{"formula": "CoMnO4", "sg": "P-1", "xc": "r²SCAN with spin–orbit coupling", "magnetocrystalline anisotropy constant [MJ/m³]": 0.56, "magnetocrystalline anisotropy energy [meV per magnetic atom]": 0.093}
{"formula": "Cu3AsS4", "sg": "P-43m", "case": "uniaxially strained by +1% along [110]", "xc": "DFT-PBEsol", "V/N [A^3/atom]": 17.9, "measured": "unstrained Cu3AsS4 (Pmn21): volume = 18.27 Å³/atom (diffraction)"}
{"formula": "Fe2O(CO3)2", "sg": "P321", "xc": "r²SCAN+U", "hull distance [meV per atom]": 72, "ρ_calc [g/cm^3]": 2.09}
{"formula": "Pa2PI2", "sg": "P-3m1", "xc": "r²SCAN+rVV10", "ħω_p (intraband, unscreened) [eV]": 1.75, "smallest principal Drude plasma energy ħω_p [eV]": 0.23, "lowest plasmon energy [eV]": 17.27, "fraction of incident sunlight absorbed by an opaque specimen [%]": 67, "luminous transmittance T_lum for a 10 nm thin film [%]": 60, "hyperbolic bandwidth [eV]": 0.00}
{"formula": "Y2CS", "sg": "P63/mmc", "xc": "DFT-r2SCAN", "⟨q_Bader⟩(Y) [e]": 1.88, "⟨q_Bader⟩(C) [e]": -2.29, "⟨q_Bader⟩(S) [e]": -1.46}
{"formula": "ordered Zr0.2Ti0.8N", "sg": "I4/mmm", "xc": "SevenNet-0 (machine-learned potential)", "formation energy [eV atom⁻¹]": -1.73}
{"formula": "AgAl(100)", "sg": "P4/mmm", "case": "slab thickness = 10.0 Å", "xc": "DFT-PBEsol", "remark": "doubtful", "density of states within about 0.2 eV of the Fermi energy [states/eV per atom]": 0.369}
{"formula": "K2LiMnH6", "sg": "P-3m1", "xc": "DFT-r2SCAN", "Curie–Weiss temperature [K]": 0.32}
{"formula": "cubic CuTi2S4(100)", "case": "slab: large", "xc": "DFT-r2SCAN", "ΔE_H* (r2SCAN) [eV]": 0.32, "r²SCAN adsorption energy of OH [eV]": -0.54, "E_ads(H) − E_ads(OH) (r²SCAN) [eV]": 0.87}
{"formula": "Sc4RhGe8", "sg": "Pmm2", "xc": "DFT-r2SCAN", "mean interband ε″ (800–2500 nm)": 47}
{"formula": "Hg3Se2Cl2", "sg": "I2_13", "case": "interstitial mercury (Hg_{i}), under the most favorable growth conditions for the defect", "xc": "r²SCAN+rVV10 with HSE06 band edges", "remark": "further charges may be stable", "defect formation energy ΔHD,q (q = +2, EF = EV) [eV]": -2.30, "defect formation energy ΔHD,q (q = +1, EF = EV) [eV]": -0.19, "defect formation energy ΔHD,q (q = 0, EF = EV) [eV]": 1.81}
{"formula": "Ba2CaAl2P4", "sg": "C2/m", "xc": "r²SCAN and r²SCAN+rVV10", "highest LO frequency of the IR-active modes [cm^-1]": 470}
{"formula": "YMn7O12", "sg": "Im-3", "xc": "r²SCAN+U", "plasma frequency [eV]": 2.44, "root-mean-square Fermi velocity [×10⁵ m/s]": 3.90, "electrical resistivity times electron MFP [×10⁻¹⁶ Ω m²]": 35.5, "transport spin polarisation [%]": 100}
{"formula": "CdAlSiN3", "sg": "P21", "xc": "GW (G0W0 from HSE06)", "calculated energy gap [eV]": 3.78}
{"formula": "cubic inverse perovskite Ca3SiO", "xc": "DFT-r2SCAN", "density-of-states mass of conduction electrons [m_e]": 0.24, "effective DOS Nc (T = 300 K) [cm^-3]": 3e+18, "energy distance from the lowest conduction band to the next [eV]": 0.00, "hole eff. mass [m_e]": 0.12, "valence band DOS mass [m_e]": 0.33, "effective density of states at the valence band edge at 300 K [cm^-3]": 4.7e+18}
{"formula": "TlZrS2F", "sg": "P2_1/m", "xc": "DFT-r2SCAN", "mean Bader atomic volume of thallium [Å³]": 29.8, "mean Bader atomic volume of zirconium [Å³]": 12.0, "mean Bader atomic volume of sulfur [Å³]": 29.8, "mean Bader atomic volume of fluorine [Å³]": 16.8}